First-principles data

- BaAuSb₃ [#11]: r2SCAN+rVV10 colour CIELAB (L*) 78, colour CIELAB (a*) 1, colour CIELAB (b*) -1, colour CIELAB (C*) 1
- Ag₂Cr₂VS₆ [#12]: r2SCAN mean spins with what they induce (Cr) 2.88 μB, mean spins with what they induce (V) 1.24 μB
- NbNi₉Si₂ [#123]: r2SCAN electrons per atom (filled shells, Nb 4d) 4.4, band centre from the Fermi level (filled shells, Nb 4d) -3.98 eV, electrons per atom (filled shells, Ni 3d) 8.9, band centre from the Fermi level (filled shells, Ni 3d) -2.50 eV, electrons per atom (filled shells, Si 3p) 3.1, band centre from the Fermi level (filled shells, Si 3p) -5.27 eV
- Li3Al(BO3)2 [P-1]: r2SCAN mean Bader basin volume (Li) 3.0 Å³, mean Bader basin volume (Al) 3.5 Å³, mean Bader basin volume (B) 1.5 Å³, mean Bader basin volume (O) 16.4 Å³
- La₂Ni₃PdGa₂ [#156]: r2SCAN permittivity at 633 nm (ε1) -1.1, permittivity at 633 nm (ε2) 18
- CeHf₇O₁₆ [#2], temp. 600 K: r2SCAN frequency below which heat is carried in 100 nm grains (50%) 69 cm-1, frequency below which heat is carried in 100 nm grains (90%) 293 cm-1
- RhPt₅In₂ [#55], Co_Rh defect, site fraction 1/4: r2SCAN density of states within about 0.4 eV of the Fermi level 0.675 states/eV per atom, spin polarisation near the Fermi level 0.60 %, net spin moment of the cell 2.398 μB, largest spin moment on one atom 2.177 μB
- σ-Ta2Al [P42/mnm], Ta 4f core level, reference: tantalum, in space group 229: r2SCAN binding energy from the Fermi level 22.09 eV, binding energy shift 0.49 eV, initial state part of the shift 0.42 eV, screening part of the shift 0.07 eV
- CaCuZn [#44]: r2SCAN resistivity times mean free path along worst axis 18.4 ×10⁻¹⁶ Ω m²
- Pt₂Te₃ [#166]: r2SCAN+rVV10 volume 24 Å³/atom; vs lab value: volume = 23.54 Å³/atom (diffraction)
- cubic perovskite BaMoO3 [Pm-3m], -1% uniaxial strain along [111]: PBEsol lowest optical phonon at the zone centre (negative if imaginary) 137.3 cm⁻¹
- CdZn3O4 [Pmn21], (100) surface, ending in CdZnO2 over O, from the bulk band edges: HSE06 surface ionization energy 6.4 eV
- Y₅AgSe₈ [#216]: r2SCAN powder d 7.63 pm/V, largest d with pump and harmonic polarised alike 10.4 pm/V, refractive index 2.458, Miller ratio 0.060 pm/V
- BaMgSi3 [I-4m2]: HSE06 density of states within about 0.2 eV of the Fermi level 0.268 states/eV per atom, shear modulus (Hill average) 14.58 GPa, Young's modulus (Hill average) 39.97 GPa, elastic constant C11 70.35 GPa, elastic constant C12 38.50 GPa, elastic constant C13 46.99 GPa
- CaSb₂RuO₆ [#146]: rVV10 net moment 0.2 μB/atom
- AuRhS2 [R-3m], holes: HSE06 + SOC highest power factor over relaxation time (300 K) 13 ×10¹⁰ W/(m K² s), highest power factor over relaxation time (600 K) 35 ×10¹⁰ W/(m K² s), highest power factor over relaxation time (900 K) 64 ×10¹⁰ W/(m K² s)
- Pt₃InAs [#187], (10-12) surface: r2SCAN+rVV10 surface energy 0.8 J/m2
- Ba₂PdAg [#123]: r2SCAN absorption of a small sphere in water (400 to 700 nm) 17 μm²/μm³, absorption of a small sphere in water (700 to 1350 nm) 9.9 μm²/μm³
- Y₂OS₂ [#14], conduction electrons: r2SCAN + SOC highest power factor over relaxation time (300 K) 15 ×10¹⁰ W/(m K² s), highest power factor over relaxation time (600 K) 25 ×10¹⁰ W/(m K² s), highest power factor over relaxation time (900 K) 28 ×10¹⁰ W/(m K² s)
- silver(111) [Fm-3m] on KLaO₂(0001) [R-3m]: r2SCAN+rVV10 (remark: this method failed a lab check: work of separation) work of separation 0.370 J/m²
- MnAl [Pm-3m]: optPBE-vdW volume 13 Å³/atom
- Pm-3m LaSn3(100) on Cmc21 Ag2GeS3(100): r2SCAN+rVV10 with HSE06 band edges (remark: this method failed a lab check: a barrier's change between two metals on one substrate) electron barrier 0.08 eV, hole barrier 1.54 eV
- ordered Sn₀.₇₅Ge₀.₂₅Se [#31]: r2SCAN+rVV10 electron density of states mass 1.1 m_e, effective density of conduction states at 300 K 3e+19 per cm³, distance to the next conduction band 0.00 eV, hole mass 0.18 m_e, hole density of states mass 0.45 m_e, effective density of valence states at 300 K 7.5e+18 per cm³
- RbNaS [#129], P_S defect, growth conditions giving the lowest defect formation energy: r2SCAN+rVV10 with HSE06 band edges formation energy with Fermi level at valence band top (charge +2) 0.24 eV, formation energy with Fermi level at valence band top (charge +1) 0.28 eV, formation energy with Fermi level at valence band top (charge 0) 0.91 eV, formation energy with Fermi level at valence band top (charge -1) 2.94 eV